Compound	Symmetry	System	experimental value	Method	Remark	Energy of formation [eV/atom]
NaLiHfF6	P312	-	-	WC	-	-3.38
CdTcO4I	C2/m	-	-	DFT-r2SCAN	-	-1.32
zinc diarsenide	Pna21	-	ZnAs2 (P21/c): formation enthalpy = -7.6 kcal/mol, or -0.11 eV/atom (298 K)	DFT-HSE06	-	-0.24
C6H9N7O3	P-1	-	-	r2SCAN+rVV10	-	-0.21
MnIn2IO8	Cmmm	-	-	DFT-r2SCAN	-	-1.29
LaHgHfSb3	P21/m	-	-	r2SCAN+D3(BJ)	-	-0.69
PdSb2O6	P321	-	-	DFT-r2SCAN	-	-1.14
CaMg2P2	P-3m1	-	-	DFT-r2SCAN	-	-1.15
Sr5Cu2N4	P4/ncc	-	-	DFT-r2SCAN	-	-0.62
iron(II) orthogermanate	Fd-3m	-	-	revPBE	-	-1.11
In2Sb2SeSTe4	P2/m	-	-	r2SCAN+D4	doubtful: it includes the strain energy of another functional's geometry	-0.32
Zr6FeGa2	P-62m	-	-	DFT-r2SCAN	-	-0.35
Sc6Al2CN	Fm-3m	-	-	DFT-r2SCAN	-	-0.96
Hf3Si	Cmcm	-	-	DFT-r2SCAN	-	-0.28
AgMgAlF6	P-31c	-	-	DFT-r2SCAN	-	-3.23
PbEu2S3	P-3m1	-	-	r2SCAN+rVV10	-	-1.87
6H-perovskite Ba3MgSb2O9	-	-	-	DFT-r2SCAN	-	-2.53
Y3NiAl5	P-62m	-	-	DFT-r2SCAN	-	-0.60
CuAgCd10	P4/mmm	superlattice with a 1 + 1 repeat	-	DFT-PBEsol	-	0.02
TlHgSbCl6	P-31c	-	-	r2SCAN+rVV10	-	-0.99
CsY2TlS4	P-6m2	-	-	DFT-HSE06	-	-1.84
LaAu3O6	C2/c	-	-	DFT-r2SCAN	-	-1.14
Hg3BiClI2	Pm	-	-	PET-MAD-S 1.6 (machine-learned potential)	-	-0.39
Mn7SiO12	I41/acd	-	formation enthalpy = -4261 kJ/mol (braunite, powder, 298.15 K, phase equilibrium with third-law analysis)	rVV10	-	-1.97
Rb2InScS4	P2/m	-	-	RPA@r2SCAN	-	-1.61
CaIr2In5	Immm	-	-	DFT-r2SCAN	-	-0.34
LiYPtPb	F-43m	-	-	r2SCAN-L	-	-0.75
Be2Pb2BiSb3	C2	-	-	rev-vdW-DF2	doubtful: it includes the strain energy of another functional's geometry	0.19
V12WSi3	Pmmm	-	-	DFT-r2SCAN	-	-0.38
KLiTlTaSe4	I222	-	-	DFT-r2SCAN	-	-1.07
In2Si4O11	P-1	-	-	vdW-DF2	doubtful: it includes the strain energy of another functional's geometry	-2.25
scandium disilicide	I41/amd	-	-	r2SCAN-L	doubtful: it includes the strain energy of another functional's geometry	-0.32